First-principles data

Formula	expt.	Method	Cell volume per atom [Å^3/atom]
D88 Zr₅Si₃	volume = 18.71 Å³/atom (diffraction)	r2SCAN meta-GGA	19.3